Calculated properties

Crystal  Symmetry  Case  Functional  Atomic volume [Å³ per atom]  experiment
ScMo2Mn9  C2, No. 5  -  r2SCAN meta-GGA  14.7  -
Al5NAs2Sb2  Cm, No. 8  P = 2 GPa  MS-B86bl  22.7  -
IrAl1.5Mg1.5  P63/mmc  random alloy  r2SCAN meta-GGA  16.8  -
MgHg4SeS4  I-4  -  r²SCAN+rVV10  25.5  -
Ba5ScO6  C2/m, No. 12  -  r2SCAN meta-GGA  18.8  -
PbSn2ZnS4  Cm, No. 8  -1.5% biaxial strain parallel to (100)  r2SCAN meta-GGA  25.3  -
MgFe2O4  C2221  -  r2SCAN meta-GGA  10.4  MgFe2O4 (P4122): volume = 9.98 Å³/atom (diffraction)
Ba2PtNi3  R-3m, No. 166  -  DFT (PBEsol)  18.0  -